First-principles data

At the PBEsol, harmonic level, Mg2ThSiN4 (I-42m) shows a ratio of upper to lower edge frequency of the lowest phonon band gap (PBEsol, 1 if no gap) of 1.05, a ZPE (PBEsol) of 75.5 meV per atom and a vibrational contribution to the entropy at T = 298 K from DFT-PBEsol of 140.8 J/(mol K).

According to PBEsol, quasi-harmonic to first order, at constant pressure, cubic PaTiTc₂ intermetallic (Fm3̄m) has an isobaric heat capacity Cp at 300 K (PBEsol) of 99.6 J/(mol K).

According to PET-OMAD-S (machine-learned potential), AlB2-type HfB2 (P6/mmm) (at 10 GPa) has a softest optical mode frequency at q = 0 (negative if unstable) of 444.9 cm⁻¹, a mean linear thermal expansivity at 300 K of 5.983 ×10⁻⁶ K⁻¹, an α⊥c(300 K) of 4.552 ×10⁻⁶ K⁻¹, a linear thermal expansion coefficient parallel to the c axis at 300 K of 8.844 ×10⁻⁶ K⁻¹, an average Grüneisen parameter at 300 K of 1.640 and a Cp at 300 K of 48.87 J/(mol K). As measured, HfB2 (P6/mmm) at ambient pressure has a linear thermal expansion coefficient of 5.3 10⁻⁶/K (ceramic, mean up to the given temperature), a linear thermal expansion coefficient of 6.39 10⁻⁶/K (polycrystal, in the basal plane, 298 to 1023 K, high-temperature X-ray diffraction), a linear thermal expansion coefficient of 6.81 10⁻⁶/K (polycrystal, along c, 298 to 1023 K, high-temperature X-ray diffraction) and a heat capacity of 11.89 cal/(mol K) (293 K).

At the r2SCAN, harmonic level, hexagonal ScPtAl intermetallic (P6̄2m) shows an ω_upper/ω_lower of the lowest phonon gap (r2SCAN, 1 if none) of 1.1, an E_ZPE (r2SCAN) of 34.2 meV per atom and a vibrational entropy S_vib at 298 K (r2SCAN) of 96.6 J/(mol K).

According to PET-OMAD-S (machine-learned potential), β-cristobalite silica (SiO2) (I4̄2d) has a softest optical mode frequency at q = 0 (negative if unstable) of 130.5 cm⁻¹, a mean linear thermal expansivity at 300 K of 13.32 ×10⁻⁶ K⁻¹, an α⊥c(300 K) of 18.59 ×10⁻⁶ K⁻¹, a linear thermal expansion coefficient parallel to the c axis at 300 K of 2.792 ×10⁻⁶ K⁻¹, an average Grüneisen parameter at 300 K of 0.503 and a Cp at 300 K of 45.90 J/(mol K). Measurements on SiO2 (P3221) find a linear thermal expansion coefficient of 7.5 10⁻⁶/K (along c, 298.15 K, fit to critically evaluated published measurements). Measurements on SiO2 (amorphous) find a linear thermal expansion coefficient of 0.55 10⁻⁶/K (bulk). Measurements on SiO2 (α-quartz, P3121) find a linear thermal expansion coefficient of 13.3 10⁻⁶/K (in the basal plane, 293 K), a Grüneisen parameter of 0.69 (single crystal, 298 K) and a heat capacity of 43.8 J/(mol K) (single crystal, 298 K).

At the r2SCAN+rVV10, harmonic level, monoclinic C2 O7 Ti2 (C2/m) shows an ω_upper/ω_lower of the lowest phonon gap (r2SCAN, 1 if none) of 1.34, an E_ZPE (r2SCAN) of 101.3 meV per atom and a vibrational entropy S_vib at 298 K (r2SCAN) of 169 J/(mol K).

At the PBEsol, quasi-harmonic to first order, at constant pressure level, CrB-type NbB (Cmcm) shows an isobaric heat capacity Cp at 300 K (PBEsol) of 37.2 J/(mol K).

At the self-consistent phonons (a learned potential corrected by PBEsol, on DFT's structure as the potential relaxed it when warm) level, rhombohedral Mg2 S1 Se1 (R3̄m) (temperature: 300) shows a F_vib(300 K) from SCPH with a PBEsol-corrected MLIP of -7.5 meV per atom, a phonon entropy Sph (300 K, SCPH, PBEsol-corrected machine-learning force field) of 116.4 J/(mol K) and a dynamical stabilization temperature (SCPH, PBEsol-corrected potential) of 0.0 K.

According to PET-OMAD-S (machine-learned potential), half-Heusler LiGaSi has a softest optical mode frequency at q = 0 (negative if unstable) of 272.7 cm⁻¹, a mean linear thermal expansivity at 300 K of 15.04 ×10⁻⁶ K⁻¹, an average Grüneisen parameter at 300 K of 1.286, a Cp at 300 K of 66.66 J/(mol K) and an entropy S at T = 298.15 K of 75.99 J/(mol K).

At the DFT (PBEsol) level, diamond cubic silicon (Si) (Fd3̄m) (at a pressure of 6 GPa) shows an average Grüneisen parameter at 300 K of 0.086, a Cp at 300 K of 19.46 J/(mol K) and an entropy S at T = 298.15 K of 19.36 J/(mol K). Experiment gives Si (Fd-3m) at ambient pressure a Grüneisen parameter of 0.46 (thermal Grüneisen parameter) and a standard entropy of 18.7 J/(mol K) (298.2 K, heat capacity integration). Experiment gives Si (diamond, Fd-3m) at ambient pressure a heat capacity of 20 J/(mol K) (300 K).

At the PET-OMAD-S (machine-learned potential) level, cubic Ta (tantalum) (Im3̄m) shows a mean linear thermal expansivity at 300 K of 7.894 ×10⁻⁶ K⁻¹, an average Grüneisen parameter at 300 K of 1.836, a Cp at 300 K of 24.65 J/(mol K) and an entropy S at T = 298.15 K of 43.20 J/(mol K). Experiment gives it a linear thermal expansion coefficient of 6.5 10⁻⁶/K (300 K, experiment column), a Grüneisen parameter of 1.8, a heat capacity of 25.37 J/(mol K) and a standard entropy of 41.5 J/(mol K) (298 K).

At the DFT (PBEsol) level, tetragonal niobium ruthenium nickel silicide (NbRuNiSi₂) (I4̄m2) shows a softest optical mode frequency at q = 0 (negative if unstable) of 119.3 cm⁻¹, a mean linear thermal expansivity at 300 K of 7.716 ×10⁻⁶ K⁻¹, an average Grüneisen parameter at 300 K of 1.884, a Cp at 300 K of 110.90 J/(mol K) and an entropy S at T = 298.15 K of 131.75 J/(mol K).